Calculated properties

Q: What does r²SCAN+SOC give for electron carriers in Ga4BiAs3 (Amm2) (remark: The undoped crystal's own electrons and holes change the coefficient by 10 μV/K or more up to 10¹⁹ per cm³ at 300 K, up to 10¹⁹ at 600 K and up to 10²⁰ at 900 K, and the second set's often at heavier doping and lower temperature too. Those values hang on the overlap, and on giving electrons and holes the same relaxation time. r2SCAN can close a real gap. HSE06 gives these bands a gap of 0.04 eV)?
A: The highest power factor over relaxation time (with a coefficient of at least 100 microvolt per K, 600 K) is 24 ×10¹⁰ W/(m K² s).

Task: estimate the DFT-HSE06 result for Be replacing Al or Ga at the interface of Al0.5Ga0.5As grown on GaAs(001) (1.56·10¹⁴ at./cm²).
Answer: segregation energy (from the interior of GaAs) 0.03 eV, segregation energy (from the interior of Al0.5Ga0.5As) -0.15 eV and partition energy (inside Al0.5Ga0.5As less inside GaAs) 0.18 eV

Task: estimate the DFT-r2SCAN result for Ba9La2Ti12O36 (Cm).
Answer: largest coupling of a shear thickness vibration 83.6 %

Q: What does DFT-r2SCAN give for cubic LaH2 ((110) biaxial strain, ε = +3%)?
A: The resistivity at 300 K is 25.2 μΩ cm.
Experimentally, unstrained LaH2 (Fm-3m) has a resistivity of 30 μΩ cm (295 K).